At the PET-OMAD-S (machine-learned potential) level, rhombohedral YAlO$_3$ (yttrium aluminum oxide) (R32) shows a shear modulus (Hill average) of 81.00 GPa, a Young's modulus (Hill average) of 211.8 GPa, an elastic constant C11 of 318.6 GPa, an elastic constant C12 of 155.6 GPa, an elastic constant C13 of 120.8 GPa and an elastic constant C33 of 241.5 GPa.
At the DFT (r2SCAN) level, tetragonal intermetallic La$_5$Rh$_2$Sn (I4/mcm) shows a field gradient Vzz (Rh) of -2.80 ×10²¹ V/m², a field gradient's asymmetry (Rh) of 0.84, a field gradient Vzz (Sn) of -3.41 ×10²¹ V/m² and a field gradient's asymmetry (Sn) of 0.00.
At the LDA (VWN) level, CsPbGaCl6 (P312) shows a computed band gap of 3.20 eV.
At the r2SCAN+U level, ScVO3 (Ibca) (remark: the magnetic order is undecided) shows a magnetic moment of 0.40 μB/atom.
At the DFT (r2SCAN) level, Eu3GaO6 (Cmc21) (at 600 K) shows a frequency below which heat is carried in 100 nm grains (50%) of 58 cm-1 and a frequency below which heat is carried in 100 nm grains (90%) of 158 cm-1.
At the DFT (r2SCAN) level, trigonal NaNpTiO$_6$ (sodium neptunium titanium oxide) (P$\bar{3}$1c) shows an electron effective mass of 41.00 m_e.
According to r2SCAN+U, monoclinic Li$_3$Fe$_2$(PO$_4$)$_3$ (P2$_1$/c) has an energy above hull of 0.0 meV/atom and a density of 3.12 g/cm³.
At the r2SCAN+rVV10 level, monoclinic Ba$_2$VSe$_4$ (barium vanadium selenide) (P2$_1$/m) shows an energy above hull of 3 meV/atom, a cohesive energy of 4.63 eV/atom and a density of 5.06 g/cm³.
At the r2SCAN+rVV10 level, cubic Cs$_3$Pb$_4$Cl$_{12}$ (cesium lead chloride) (Im$\bar{3}$) shows an interband ε2 (3 eV) of 0.54 and an interband ε2 (5 eV) of 3.2.
At the r2SCAN with HSE06 band edges level, a V$_\text{O}$ center in monoclinic Ba$_2$CaUO$_6$ (barium calcium uranium oxide) (C2/m) (8j site at (0.04, 0.26, 0.31)) (remark: further charges may be stable) shows a transition level above valence band (+2/+1) of 2.35 eV and a transition level below conduction band (+2/+1) of 1.76 eV.
At the HSE06 with spin–orbit coupling level, electrons in Sr2LaSbO6 (P21/c) shows a highest power factor over relaxation time (with a coefficient of at least 100 microvolt per K, 300 K) of 6.4 ×10¹⁰ W/(m K² s) and a highest power factor over relaxation time (with a coefficient of at least 100 microvolt per K, 600 K) of 29 ×10¹⁰ W/(m K² s).
According to vdW-DF3-opt2, PtAs2 (Pa-3) has a formation energy of -0.50 eV/atom. In experiments on it, the formation enthalpy is -176 kJ/mol (at 298 K, from decomposition pressures by torsion effusion).
At the hybrid DFT (HSE06) level, cubic BaSrAuAs (barium strontium gold arsenide) (F$\bar{4}$3m) shows a computed band gap of 0.85 eV.
At the DFT (r2SCAN) level, URu2Zn (P4/mmm) shows a computed band gap of 0.00 eV.
According to r2SCAN+rVV10, rhombohedral InBO$_3$(10$\bar{1}$4) covered by orthorhombic SrSi$_6$N$_8$(010) has a work of separation of 2.42 J/m², a shortest distance across of 1.72 Å and an interface dipole of 0.104 eV.
At the DFT (r2SCAN) level, monoclinic intermetallic Ta$_5$Ru$_6$In (P2/m) shows an interband ε2 (0.5 eV) of 70, an interband ε2 (0.75 eV) of 39, an interband ε2 (1 eV) of 27, an interband ε2 (1.25 eV) of 24, an interband ε2 (1.5 eV) of 26 and an interband ε2 (2 eV) of 26.
According to r2SCAN-L, tetragonal BaRuRhP$_2$ (barium ruthenium rhodium phosphide) (I$\bar{4}$m2) has a formation energy of -1.04 eV/atom.
According to DFT (r2SCAN), the (001) facet of monoclinic Tl$_5$NdS$_4$ (thallium neodymium sulfide) (C2/m) (remark: may be polar) has a surface energy of 0.22 J/m2.
According to r2SCAN+rVV10, Ba2SnSe2S2 (P21/m) (remark: without LO-TO splitting) has a highest zone-center phonon of 370 cm-1.
At the r2SCAN+rVV10 level, monoclinic C$_7$H$_3$Cl$_2$N (C2/m) shows an electron mass (along c) of 2.5 m_e, an electron mass (along b) of 12 m_e and an electron mass (normal to the bc plane) of 12 m_e.
At the hybrid DFT (HSE06) level, Ba8P3NBr4 (R-3m) shows a computed band gap with spin-orbit coupling of 1.74 eV.
According to r2SCAN+rVV10, cubic Zn$_4$Te$_3$Se (P$\bar{4}$3m) has a static dielectric constant of 10.2.
According to r2SCAN+U, Cu3MnO6 (Cmmm) has a volume of 9.9 Å³/atom.
According to DFT (PBEsol), orthorhombic intermetallic FePd$_3$Cu(001) (Cmcm) (t$_{film}$ = 5.8 Å) has a work function of 4.86 eV.
According to DFT (r2SCAN), AgCu2SbS4 (I-42m) has a mean phonon frequency (Ag) of 70 cm-1, a mean phonon frequency (Cu) of 108 cm-1, a mean phonon frequency (Sb) of 143 cm-1 and a mean phonon frequency (S) of 242 cm-1.
At the DFT (r2SCAN) level, tetragonal intermetallic La$_5$Au$_2$Ga (I4/mcm) shows a volume of 29.7 Å³/atom.
At the r2SCAN+rVV10 level, orthorhombic NdBr$_3$ (neodymium bromide) (Cmcm) shows a formation energy of -2.18 eV/atom. Experiment gives NdBr3 (Cmcm) a formation enthalpy of -873.2 kJ/mol (298.15 K).
At the DFT (r2SCAN) level, monoclinic LiPr$_2$RhO$_6$ (lithium praseodymium rhodium oxide) (P2$_1$/c) (remark: 4f levels left out) shows a computed band gap of 0.00 eV.
At the DFT (r2SCAN) level, Ti2FeNiPt2Al2 (P-4m2) shows a magnetic moment of 0.00 μB/atom.
According to DFT (r2SCAN), tetragonal GdYbRh$_2$B$_2$N$_2$ (P4mm) has a sizes of spin moments (with spin-orbit coupling, Gd) of 6.84 μB and a sizes of spin moments (with spin-orbit coupling, Yb) of 0.27 μB.
At the DFT (r2SCAN) level, Rh5BeGa4 (P4/mmm) shows a mean Bader basin volume (Rh) of 16.9 Å³, a mean Bader basin volume (Be) of 2.6 Å³ and a mean Bader basin volume (Ga) of 10.5 Å³.
According to hybrid DFT (HSE06), N$_\text{O}$–Mg$_\text{Sc}$ in cubic Sc$_2$O$_3$ (Ia$\bar{3}$) (remark: Mg_Sc–N_O(+4) can rearrange into a lower defect; the host may rearrange around Mg_Sc–N_O(+4)) has a net spin moment (charge +4) of 0 μB.